When orthorhombic ZnAlCrO4 in Imma, No. 74 is calculated with r2SCAN+U, the bulk over shear modulus is 2.13, the longitudinal sound speed is 8.15 km/s, the transverse sound speed is 4.38 km/s, the mean sound speed is 4.89 km/s, the Debye temperature is 679 K and the minimum lattice thermal conductivity is 2.0 W/(m K).

As measured, MgSiO3 (Pbca) has a mean speed of sound of 5.376 km/s (measured elastic constants) and a Debye temperature of 732 K (single crystal, from elastic constants, mean sound speed from measured single-crystal elastic constants). As measured, MgSiO3 (perovskite, Pnma) has a longitudinal speed of sound of 10.94 km/s (298 K) and a transverse speed of sound of 6.49 km/s (298 K, ultrasonic). We ran r²SCAN on high-temperature clinoenstatite (MgSiO3) in C2/c and found that its bulk over shear modulus is 1.76, its longitudinal sound speed is 8.24 km/s, its transverse sound speed is 4.69 km/s, its mean sound speed is 5.21 km/s, its Debye temperature is 703 K and its minimum lattice thermal conductivity is 2.0 W/(m K).

When tetragonal AgCuAsO4 in I-4, No. 82 is calculated with r²SCAN, the bulk over shear modulus is 2.48, the longitudinal sound speed is 4.39 km/s, the transverse sound speed is 2.25 km/s, the mean sound speed is 2.52 km/s, the Debye temperature is 315 K and the minimum lattice thermal conductivity is 0.87 W/(m K).

We ran r2SCAN+rVV10 on ZrHSeCl in R3m and found that its bulk over shear modulus is 1.62, its longitudinal sound speed is 4.07 km/s, its transverse sound speed is 2.37 km/s, its mean sound speed is 2.63 km/s, its Debye temperature is 299 K and its minimum lattice thermal conductivity is 0.71 W/(m K).